{"compound": "spinel dilithium molybdate", "method": "PBEsol", "ρ [g/cm^3]": 3.902, "mean NN distance [angstrom]": 1.875, "unit-cell parameter a [angstrom]": 8.395, "average nearest-neighbor distance at the 6-coordinate Li site [angstrom]": 2.123, "experimental value": "a = 8.45 Å (powder XRD); Li2MoO4 (R-3): density 3.03 g/cm³ (single crystal)"}
{"compound": "LiV(PO₄)(OH)", "space_group": "P1̄, No. 2", "method": "r2SCAN", "ρ [g/cm^3]": 3.23, "energy relative to competing phases [meV per atom]": -13, "cohesive energy of the solid [eV per atom]": 5.26}
{"compound": "sodium barium phosphide (NaBaP)", "space_group": "P6̄2m, No. 189", "method": "r²SCAN+rVV10", "ρ [g/cm^3]": 3.77, "energy relative to competing phases [meV per atom]": -75, "cohesive energy of the solid [eV per atom]": 3.29}
{"compound": "barium lanthanum uranium oxide (Ba₂LaUO₆)", "space_group": "Fm3̄m, No. 225", "method": "r²SCAN+U", "ρ [g/cm^3]": 6.83, "energy relative to competing phases [meV per atom]": 67}
{"compound": "LiMgIr intermetallic", "space_group": "Pnma, No. 62", "method": "r2SCAN", "ρ [g/cm^3]": 8.50, "cohesive energy of the solid [eV per atom]": 3.65, "D(EF) [per eV per atom]": 0.34}
{"compound": "Ge₄BiSb₃Te₁₀", "space_group": "Pm, No. 6", "method": "PBE", "ρ [g/cm^3]": 6.005, "mean NN distance [angstrom]": 2.868, "unit-cell parameter a [angstrom]": 9.778, "cell length b [angstrom]": 6.021, "unit cell dimension c [angstrom]": 10.06, "lattice parameter β (conventional cell) [°]": 91.85}
{"compound": "nickel aluminum fluoride (NiAlF₆)", "space_group": "P1̄, No. 2", "method": "r²SCAN+U", "ρ [g/cm^3]": 3.92}
{"compound": "NaC₄Bi₂", "space_group": "P2₁/m, No. 11", "method": "r²SCAN+rVV10", "ρ [g/cm^3]": 6.12, "cohesive energy of the solid [eV per atom]": 5.31, "D(EF) [per eV per atom]": 0.204}
{"compound": "PrMgPdZn3", "space_group": "Amm2", "method": "r2SCAN", "ρ [g/cm^3]": 6.95, "energy relative to competing phases [meV per atom]": 26, "D(EF) [per eV per atom]": 0.50}
{"compound": "BaRh3Pb5", "space_group": "P6/mmm", "method": "r2SCAN", "ρ [g/cm^3]": 10.12, "energy relative to competing phases [meV per atom]": 76, "cohesive energy of the solid [eV per atom]": 3.87, "D(EF) [per eV per atom]": 0.55}
{"compound": "chromium osmium oxide (CrOsO₄)", "space_group": "I4₁md, No. 109", "method": "r²SCAN+U", "ρ [g/cm^3]": 8.14, "D(EF) [per eV per atom]": 0.22}
{"compound": "Na3POS3", "space_group": "R3m", "method": "r2SCAN", "ρ [g/cm^3]": 2.29, "energy relative to competing phases [meV per atom]": 28, "cohesive energy of the solid [eV per atom]": 3.67}
{"compound": "Sr₂Ir₃Ga intermetallic", "space_group": "P6₃/mmc, No. 194", "method": "r2SCAN", "ρ [g/cm^3]": 11.83, "cohesive energy of the solid [eV per atom]": 5.01, "D(EF) [per eV per atom]": 0.55}
{"compound": "Suzuki-type Li6MgBr8", "space_group": "Fm-3m", "method": "r2SCAN", "ρ [g/cm^3]": 3.54, "energy relative to competing phases [meV per atom]": 4, "cohesive energy of the solid [eV per atom]": 3.19}
{"compound": "NaNbSi₂O₆", "space_group": "C2/c, No. 15", "method": "r2SCAN", "ρ [g/cm^3]": 4.04, "energy relative to competing phases [meV per atom]": 46, "cohesive energy of the solid [eV per atom]": 6.14}
{"compound": "yttrium silver oxide (YAg₃O)", "space_group": "P4/nmm, No. 129", "method": "r2SCAN", "ρ [g/cm^3]": 7.81, "energy relative to competing phases [meV per atom]": 47, "cohesive energy of the solid [eV per atom]": 4.43, "D(EF) [per eV per atom]": 0.23}
{"compound": "Ti₃B₄O", "space_group": "R3̄m, No. 166", "method": "r2SCAN", "ρ [g/cm^3]": 4.76, "energy relative to competing phases [meV per atom]": 49, "cohesive energy of the solid [eV per atom]": 6.70, "D(EF) [per eV per atom]": 0.23}
{"compound": "KNiIO₆ (potassium nickel(IV) periodate)", "space_group": "P312, No. 149", "method": "PBE", "ρ [g/cm^3]": 3.93, "energy relative to competing phases [meV per atom]": 12, "cohesive energy of the solid [eV per atom]": 3.59}
{"compound": "cesium rubidium chromium oxide (CsRbCrO₄)", "space_group": "P3m1, No. 156", "method": "r2SCAN", "ρ [g/cm^3]": 3.85, "energy relative to competing phases [meV per atom]": 23, "cohesive energy of the solid [eV per atom]": 4.46}
{"compound": "Cu₄NbS₄Cl", "space_group": "I4̄, No. 82", "method": "r²SCAN+rVV10", "ρ [g/cm^3]": 4.46, "energy relative to competing phases [meV per atom]": 48, "cohesive energy of the solid [eV per atom]": 4.33}
{"compound": "BaCaAu2", "space_group": "Pmmn", "method": "r2SCAN", "ρ [g/cm^3]": 8.01, "energy relative to competing phases [meV per atom]": 34, "cohesive energy of the solid [eV per atom]": 3.53, "D(EF) [per eV per atom]": 0.56}
{"compound": "zirconium rhodium phosphide (ZrRhP)", "space_group": "Pnma, No. 62", "method": "PBEsol", "ρ [g/cm^3]": 8.33, "D(EF) [per eV per atom]": 0.10}
{"compound": "sodium lithium gallium fluoride (NaLi₂GaF₆)", "space_group": "R3, No. 146", "method": "r2SCAN", "ρ [g/cm^3]": 3.49, "energy relative to competing phases [meV per atom]": 29, "cohesive energy of the solid [eV per atom]": 4.28}
{"compound": "Cs2AgNbSe4", "space_group": "Fddd", "method": "r²SCAN+rVV10", "ρ [g/cm^3]": 4.71, "cohesive energy of the solid [eV per atom]": 3.91}
{"compound": "Ba2ZnPuO6", "space_group": "Fm-3m", "method": "r2SCAN", "ρ [g/cm^3]": 7.84, "energy relative to competing phases [meV per atom]": 33, "cohesive energy of the solid [eV per atom]": 5.31}
{"compound": "Re₃Se₄Cl", "space_group": "P1̄, No. 2", "method": "PBE", "ρ [g/cm^3]": 7.51, "energy relative to competing phases [meV per atom]": -50, "cohesive energy of the solid [eV per atom]": 4.93}
{"compound": "gold aluminum selenide (AuAlSe₂)", "space_group": "Ibam, No. 72", "method": "r2SCAN", "ρ [g/cm^3]": 6.23, "cohesive energy of the solid [eV per atom]": 3.70}
{"compound": "cesium lutetium bismuth fluoride (CsLuBiF₇)", "space_group": "Cmcm, No. 63", "method": "r2SCAN", "ρ [g/cm^3]": 5.91, "energy relative to competing phases [meV per atom]": 14, "cohesive energy of the solid [eV per atom]": 4.76}
{"compound": "Li2AuIn", "space_group": "F-43m", "method": "PBE", "ρ [g/cm^3]": 7.73, "energy relative to competing phases [meV per atom]": -65, "cohesive energy of the solid [eV per atom]": 2.63, "D(EF) [per eV per atom]": 0.31}
{"compound": "cadmium nickel fluoride (Cd₂Ni₃F₁₅)", "space_group": "P1, No. 1", "method": "r²SCAN+U", "ρ [g/cm^3]": 4.74, "energy relative to competing phases [meV per atom]": 42}
{"compound": "CuTeCl", "space_group": "P4₁22, No. 91", "method": "r²SCAN+rVV10", "ρ [g/cm^3]": 4.94, "cohesive energy of the solid [eV per atom]": 3.08}
{"compound": "tungsten selenide (W₃Se₄)", "space_group": "R3̄, No. 148", "method": "r²SCAN+D4", "ρ [g/cm^3]": 9.60, "energy relative to competing phases [meV per atom]": 152, "D(EF) [per eV per atom]": 0.54}